GGA-PBEsol gives CeNi (space group Pm-3m) a D_calc of 8.802 g/cm³, an average nearest-neighbor distance ⟨d_NN⟩ of 2.899 Å, an a of 3.347 Å and a minimum pair distance r_min around Ni sites of 2.899 Å. r²SCAN with HSE06 band edges gives N incorporated on the O sublattice in Al7Sr6O16F (space group I-42d) (site multiplicity 16, Wyckoff letter e, coordinates 0.04 0.2 0.73) a zero-phonon transition energy for hole capture by the q = -1 defect of 2.75 eV, a Franck–Condon shift for hole capture at charge -1 of 1.20 eV, a mean phonon energy of the q → q + 1 hole-capture transition with q = -1 of 66 meV, a lower bound on the Huang–Rhys factor S for hole capture in charge state -1 of 18.1, a classical barrier height E_b for nonradiative h⁺ capture at q = -1 of 0.50 eV and an emission peak energy for radiative hole capture in charge state -1 of 1.55 eV. r²SCAN+rVV10 predicts that α-ZnC2O4·2H2O has a shear modulus of elasticity of 17.1 GPa, a Young modulus of 44.4 GPa, a transverse contraction ratio of 0.29, a D_calc of 2.72 g/cm³, an inverse volume compressibility of 22.5 GPa and an elastic anisotropy index Aᵁ of 5.0. r²SCAN gives LuPbH (space group P-6m2) an E_f of -0.6 eV per atom. HSE06+SOC gives InAs0.125Sb0.875/In0.9375Al0.0625Sb on In0.9375Al0.0625Sb(001) (remark: a layer has next to no gap) a conduction band offset (In0.9375Al0.0625Sb relative to InAs0.125Sb0.875) of 0.248 eV, a valence band offset (InAs0.125Sb0.875 relative to In0.9375Al0.0625Sb) of 0.008 eV, a computed band gap of InAs0.125Sb0.875 of -0.063 eV and a computed band gap of In0.9375Al0.0625Sb of 0.193 eV. r²SCAN gives RhZrY (space group Pnma) a bare plasma frequency ω_pl of 2.53 eV, a Fermi-surface rms average of v_F of 2.49 ×10⁵ m/s, a λ × ρ_0 of 20.9 ×10⁻¹⁶ Ω m², a lowest plasma frequency ω_p of 2.15 eV, an ω_p,max of 3.11 eV and a resistivity–mean free path product along the best axis of 14.7 ×10⁻¹⁶ Ω m². r²SCAN+rVV10 with HSE06 band edges predicts that a vacancy on the Cd sublattice in AlCdAsSe (space group R3m) (remark: further charges may be stable) has a zero-phonon line for electron capture in charge state -1 of 0.78 eV, a d_FC (electron capture, initial charge state -1) of 0.52 eV, a mean phonon energy of the q → q − 1 electron-capture transition with q = -1 of 27 meV, a lower-bound estimate of the Huang–Rhys parameter S for electron trapping in charge state -1 of 19.0 and a classical ΔE_b for nonradiative electron capture at charge -1 of 0.03 eV. SevenNet-0 (machine-learned potential) predicts that niobium monocarbide (space group Pm-3m) has a lowest zone-center optical phonon frequency (negative if imaginary) of 130.3 cm⁻¹. r²SCAN gives SmCsO2 (space group P63/mmc) (remark: 4f levels left out) a dE_g/dP of 12.1 meV/GPa, a computed band gap volume deformation potential of -0.96 eV, a computed dE_g^dir/d ln V of -1.02 eV and an inverse volume compressibility of 79.5 GPa. r²SCAN+rVV10 predicts that TiInCu3Te4 (space group P21/m) has a d_NN(Cu–Cu) of 2.55 Å, a shortest Ti–Te distance of 2.57 Å, a shortest Cu–Te distance of 2.59 Å and a shortest In–Te distance of 3.43 Å. r²SCAN+rVV10 gives PdAsSe3 (space group P21/m) a bare plasma frequency ω_pl of 3.07 eV, a Fermi-surface rms average of v_F of 3.22 ×10⁵ m/s, a λ × ρ_0 of 18.0 ×10⁻¹⁶ Ω m², a lowest plasma frequency ω_p of 2.54 eV, an ω_p,max of 3.39 eV and a resistivity–mean free path product along the best axis of 14.7 ×10⁻¹⁶ Ω m². r²SCAN+rVV10 shifted to the HSE06 gap gives LiI·2H2O (space group P-1) an E_onset (direct absorption, α = 1/μm) of 5.05 eV, a computed absorption onset energy minus bandgap of 0.06 eV, an E_onset (direct absorption, α = 10/μm) of 5.72 eV, an α at 589 nm (direct transitions only) of 0.00 per μm and a theoretical maximum power conversion efficiency of a 0.5 μm thick solar cell from direct absorption of 0.0 %. r²SCAN gives IrCo7 (space group Fm-3m) an E_f of 0.0 eV per atom. PBE0 predicts that La incorporated on the Zr sublattice neighboring Al incorporated on the Si sublattice in zircon-type ZrSiO4 (remark: Al_Si–La_Zr(+2) can rearrange into a lower defect; the host may rearrange around Al_Si–La_Zr(+2); the host may rearrange around Al_Si–La_Zr(+1)) has a double donor level (2+/+) above E_v of 0.45 eV. r²SCAN predicts that Mn2Ni (space group Pnma) has a shortest Mn–Ni distance of 2.49 Å. HSE predicts that tetragonal silicon disulfide (space group I-42d) has a net magnetization of 0.0 μB per atom. SCAN gives RhCu7 (space group P-6m2) (at 10 GPa) a density of states N(E) averaged over approximately E_F ± 0.2 eV of 0.365 states/eV per atom. GGA-PBEsol predicts that BeCs4As2 (space group R-3m) (remark: doubtful) has a low-frequency dielectric constant of 9. MACE-MPA-0 (machine-learned potential) gives NbBi2KO6 (space group R3) a Hill shear modulus of 21.16 GPa, an aggregate Young's modulus Y (VRH) of 57.57 GPa, a C11 of 119.4 GPa, a C12 of 88.24 GPa, a C13 of 37.42 GPa and a C33 of 85.63 GPa. HSE gives a neutral vacancy on the Co sublattice (12-fold site) in Co7P4 (space group P-6m2) (33-atom host supercell, Co-rich regime) (remark: doubtful: it includes the strain energy of another functional's geometry) a defect formation enthalpy ΔH_f of 0.3 eV. r²SCAN+rVV10 predicts that SrBaAs2 (space group P-62m) has a square root of the c-axis mean-square displacement (MSD) of Ba at 298 K of 0.101 Å, a root-mean-square displacement of barium perpendicular to the c axis at 298 K of 0.102 Å, a square root of the c-axis mean-square displacement (MSD) of Sr at 298 K of 0.104 Å, a root-mean-square displacement of strontium perpendicular to the c axis at 298 K of 0.101 Å, a square root of the c-axis mean-square displacement (MSD) of As at 298 K of 0.099 Å and a root-mean-square displacement of arsenic perpendicular to the c axis at 298 K of 0.110 Å. r²SCAN+rVV10 predicts that the body-centered cubic Nb (110)/rhombohedral LaAlO3 (10-14) interface has a shortest nearest-neighbor distance across the interface of 2.17 Å and an interface dipole Δ of 1.42 eV. r²SCAN, against HSE06's band edges predicts that interstitial Cu in HfAl2O5 (space group Cmcm) has a donor CTL below the CB minimum of 1.78 eV, a depth ΔE of the deepest defect level from the closer of E_c and E_v of 2.59 eV and an acceptor ionisation energy (E_A − E_V) of 5.03 eV. HSE predicts that LaYBiAs (space group R3m) has a computed bandgap of 0.0 eV. r²SCAN predicts that baddeleyite-type NbNO (biaxially strained by +1.5% in the (010) plane, cell otherwise fixed) has an E(ε) − E(0) of 8.305 meV atom⁻¹ and a direction-averaged in-plane stress σ_ip (positive for tension) of 7.975 GPa. r²SCAN+rVV10 gives Sr2Pt4Bi3Sb (space group P-4m2) a strontium electric field gradient (V_zz) of -0.40 ×10²¹ V/m², an EFG asymmetry (Sr) of 0.49, an unsigned quadrupole coupling constant (QCC) of Sr of 2.96 MHz, a highest Sr NQR frequency of 0.483 MHz, an antimony electric field gradient (V_zz) of -9.99 ×10²¹ V/m² and an EFG asymmetry (Sb) of 0.00. r²SCAN predicts that Ga5InPt6 (space group P-62m) has a shear modulus of elasticity of 41 GPa and a Young modulus of 113 GPa. r²SCAN+rVV10 gives In2Se5 (space group C2/m) (remark: has imaginary modes) a frequency of the most unstable phonon mode of -96 cm⁻¹, a highest lattice vibrational frequency of 261 cm⁻¹ and a highest LO phonon frequency at Γ of 258 cm⁻¹. r²SCAN gives In3Nb12Ta (space group Pmmm) an absorptive part of the interband relative permittivity at 3 eV of 18 and an absorptive part of the interband relative permittivity at 5 eV of 10. a hybrid's calculation of manganese's light (HSE06 ΔSCF on r²SCAN+U's structure, scaled to measurement) gives α-zinc metaphosphate an emission energy E_em of Mn²⁺ of 1.991 eV. r²SCAN+U gives Cr3Zn2O8 (space group P-1) an effective density of states in the valence band at 300 K of 7.8e+19 per cm³, a splitting between the top valence band and the next same-spin band of 0.17 eV and an energy spacing ΔE between the α- and β-spin valence-band tops of 0.95 eV. HSE gives interstitial F neighboring Ti incorporated on the Hf sublattice in monoclinic hafnia (space group P21/c) (remark: the host may rearrange around Ti_Hf–F_i(0); Ti_Hf–F_i can rearrange into a lower defect; F_i(+1) can rearrange into a lower defect; F_i can rearrange into a lower defect) a binding energy (positive = bound) for Fermi level at the host's own trapped hole's level of -0.39 eV.